First-principles data

r²SCAN predicts that ZrPd14Ag in P4/mmm has a mean Bader charge (Zr) of 1.83 e, a mean Bader charge (Pd) of -0.14 e and a mean Bader charge (Ag) of 0.16 e.
r²SCAN gives Hf6ZnAl in P4/mmm an energy of formation of -0.16 eV per atom.
r2SCAN+SOC gives Fe3Pd13 in Amm2 a magnetic anisotropy constant of 0.12 MJ/m³, a magnetic anisotropy energy of 0.057 meV per magnetic atom and a spin magnetisation of 0.71 T.
MACE-MPA-0 (machine-learned potential) predicts that Ni8SnAs2 in P-1 has a volume of 12.6 Å³ per atom.
r2SCAN+SOC predicts that p-type carriers in Zr3TiO8 in I-42m has a Seebeck coefficient at 900 K (doping 1e+18 per cm³) of 852 μV/K, a Seebeck coefficient at 900 K (doping 1e+19 per cm³) of 654 μV/K, a Seebeck coefficient at 900 K (doping 1e+20 per cm³) of 456 μV/K and a Seebeck coefficient at 900 K (doping 1e+21 per cm³) of 259 μV/K.
r²SCAN gives Li3HF2 in Immm a lowest optical phonon at the zone centre (negative if imaginary) of 240.3 cm⁻¹, a mean electronic relative permittivity of 2.332 and a long-wavelength refractive index (mean over directions) of 1.527.
r2SCAN+rVV10 gives Ge2Te in Cmcm a calculated band gap of 0.00 eV.
r2SCAN+rVV10 gives CrV2Se2S4 in Pc a nearest neighbours (V–S) of 2.35 Å and a nearest neighbours (Cr–Se) of 2.44 Å.
r2SCAN+rVV10 gives strontium selenide (SrSe) in R3m an electrons per atom (filled shells, Se 4p) of 5.5 and a band centre from the valence band top (filled shells, Se 4p) of -1.26 eV.
r2SCAN+rVV10 predicts that the (0001) facet of MnBi2 in P-3m1 has a surface energy of 0.47 J/m².
r²SCAN gives Pd5Ag2Au2 in P-1 a nearest neighbours (Pd–Pd) of 2.78 Å, a nearest neighbours (Pd–Ag) of 2.80 Å and a nearest neighbours (Pd–Au) of 2.80 Å.
r2SCAN with HSE06 band edges predicts that NbRh3 on 6H-SiC(000-1) (remark: this method failed its lab check) has an electron barrier of 0.57 eV and a hole barrier of 2.34 eV.
r2SCAN shifted to the HSE06 gap gives SrScAsO in Pmc21 a calculated onset above band gap of 0.18 eV, an onset of direct absorption at 10 per μm of 2.76 eV, a direct absorption at 589 nm of 0.00 per μm and an efficiency of an ideal solar cell 0.5 μm thick by direct absorption of 13.8 %.
r²SCAN gives Li3TaTe4 in I-43m a shear modulus of 17 GPa and a Young's modulus of 43 GPa.
r²SCAN predicts that Sc3Ni7Zn2 in R-3m has a plasma frequency of 2.81 eV, a rms Fermi velocity of 2.82 ×10⁵ m/s, a resistivity times mean free path of 18.5 ×10⁻¹⁶ Ω m², a lowest plasma frequency of 2.43 eV, a highest plasma frequency of 3.44 eV and a resistivity times mean free path along best axis of 13.2 ×10⁻¹⁶ Ω m².
r²SCAN gives the (110) facet of TiNi3Zn2 in P4/mmm (7.7 Å slab) a surface energy of 1.81 J/m².
r²SCAN predicts that V6PtSn in Pm-3 has an electrons per atom (filled shells, Sn 5p) of 3.2 and a band centre from the Fermi level (filled shells, Sn 5p) of -3.76 eV.
r2SCAN+D3(BJ)-ATM predicts that Ca3AsF3 in P21/m has an energy of formation of -3.08 eV per atom.
r2SCAN+U+rVV10 gives TlCoFe2Br8 in P1 a site moments (Co) of -2.62 μB.
r2SCAN+rVV10 gives cubic cuprous oxide (110) with a rhombohedral LaSb5O12(10-14) overlayer a shortest distance across of 1.80 Å.
r²SCAN gives Ba2ZnWO6 in Fm-3m a volume of 13.5 Å³ per atom. Measurements on it find a volume of 13.37 Å³/atom (diffraction).
GW (G0W0 from r2SCAN) gives Hf31RuO64 in P-42m (start: r²SCAN) a calculated band gap of 3.47 eV.
HSE gives Sr2MgS3 in P-3m1 a calculated band gap of 3.47 eV.
r2SCAN shifted to the HSE06 gap predicts that Rb2KPuF6 in C2/m has a refractive index at 589 nm (at 4° from a) of 1.44, a refractive index at 589 nm (along b) of 1.45 and a refractive index at 589 nm (nearly perpendicular to the ab plane) of 1.46.
r2SCAN+SOC predicts that p-type carriers in Cs3PtH5 in P4/mbm has a Seebeck coefficient at 900 K (doping 1e+18 per cm³) of 609 μV/K, a Seebeck coefficient at 900 K (doping 1e+19 per cm³) of 412 μV/K, a Seebeck coefficient at 900 K (doping 1e+20 per cm³) of 222 μV/K and a Seebeck coefficient at 900 K (doping 1e+21 per cm³) of 76 μV/K.
r2SCAN+rVV10 gives CsMgSb in P4/nmm a rms displacement at 298 K (Cs, c) of 0.144 Å, a rms displacement at 298 K (Cs, perpendicular to c) of 0.145 Å, a rms displacement at 298 K (Mg, c) of 0.131 Å, a rms displacement at 298 K (Mg, perpendicular to c) of 0.116 Å, a rms displacement at 298 K (Sb, c) of 0.123 Å and a rms displacement at 298 K (Sb, perpendicular to c) of 0.107 Å.
r²SCAN predicts that Co3NiN in Pm-3m has a shear modulus of 107 GPa, a Young's modulus of 274 GPa, a Poisson ratio of 0.28, a density of 8.17 g/cm³, a hydrostatic bulk modulus of 213 GPa and a universal anisotropy index of 0.54.
PBE0 predicts that K2ReH9 in P-62m (on the r2SCAN structure) has a calculated band gap of 7.20 eV.
r²SCAN gives Fe4Rh2Ir3 in C2/m a calculated band gap with spin-orbit coupling of 0.00 eV.
r²SCAN predicts that GdCdSn2 in P4/mmm has a width of hyperbolic range of 0.00 eV and a mean interband ε2 from 800 to 2500 nm of 53.
r²SCAN predicts that BaHfN2 in P4/nmm (at 300 K) has a cubic forces at classical thermal displacements percent of harmonic of 14, a four phonon percent of heat carrying phonons scattering of 11 and a tunnelling percent of conductivity of 3.
r²SCAN gives Ti3Mn2Ga3 in P-62m a net moment of 0.45 μB per atom.